Task: estimate the DFT (r2SCAN) result for HfZrMo4O16 (Pm).
Answer: lattice constant a 7.315 Å, lattice constant b 5.891 Å, lattice constant c 9.168 Å, density 3.823 g/cm³, mean distance to the nearest neighbour 1.784 Å and β of the conventional cell 90.04 °

Q: What does PET-OMATPES (a learned potential that was trained on r²SCAN), at its own relaxed structure and not DFT's give for tetragonal Sc2Co (I4/mcm, #140)?
A: The volume is 18.3 Å³/atom.
Experimentally, Sc2Co (I4/mcm) has a volume of 19.04 Å³/atom (diffraction).

Q: What does DFT (r2SCAN) give for cubic ScHfFe4 (F-43m, #216)?
A: The bulk modulus is 138 GPa.

Task: estimate the hybrid DFT (HSE06) result for a S_P center (site 3 of 8) in rhombohedral InGa7P8 (R3m, #160) (1 in every 24 substituted).
Answer: calculated widest gap near the Fermi level 1.656 eV and calculated gap between filled and empty levels 0.000 eV

Q: What does r²SCAN+rVV10 give for triclinic Cs2PbO2 (P-1, #2)?
A: The electron density of states mass is 0.90 m_e, the effective density of conduction states at 300 K is 2.1e+19 per cm³, the distance to the next conduction band is 0.58 eV, the hole mass is 2.6 m_e, the hole density of states mass is 3.2 m_e and the effective density of valence states at 300 K is 1.5e+20 per cm³.

Q: What does DFT (r2SCAN) give for the (100) face of tetragonal Ti2VPd (P4_2/mmc, #131)?
A: The adsorption energy of F by r2SCAN is -2.665 eV.

Task: estimate the r²SCAN+rVV10 result for tetragonal NdSbTe (P4/nmm, #129).
Answer: unscreened plasma energy of free electrons 4.20 eV, least unscreened plasma energy over polarisations 1.10 eV, lowest plasmon 15.73 eV, sunlight absorbed by an opaque piece 52 %, daylight through a 10 nm film 53 % and width of hyperbolic range 0.43 eV

Q: What does r²SCAN+rVV10 shifted to the HSE06 gap give for monoclinic Cs2TiI4Cl2 (C2/m, #12)?
A: The refractive index at long wavelengths is 2.19, the electronic permittivity is 4.78, the refractive index at 589 nm is 3.28, the birefringence at long wavelengths is 0.226, the birefringence at 589 nm is 2.167 and the onset of direct absorption at 1 per μm is 2.06 eV.

Task: estimate the r²SCAN+rVV10 result for triclinic C11H14Ag2I3NS2 (P-1, #2).
Answer: gap slope with pressure 56.4 meV/GPa, calculated gap slope with log volume -0.72 eV, calculated least direct gap slope with log volume -0.81 eV and hydrostatic bulk modulus 12.7 GPa

Q: What does r²SCAN+U give for tetragonal Ra2CuWO6 (I4/mmm, #139)?
A: The largest spin moment within a sphere is 0.71 μB.

Task: estimate the r²SCAN+U result for monoclinic Bi2CoSnO6 (P2_1/c, #14).
Answer: nearest neighbours (Sn–O) 2.07 Å, nearest neighbours (Co–O) 2.10 Å and nearest neighbours (Bi–O) 2.23 Å

Q: What does DFT (PBEsol) give for PdNiGe (P4/nmm) (-0.75% biaxial strain in the (110) plane)?
A: The lowest optical phonon at the zone centre (negative if imaginary) is 99.08 cm⁻¹.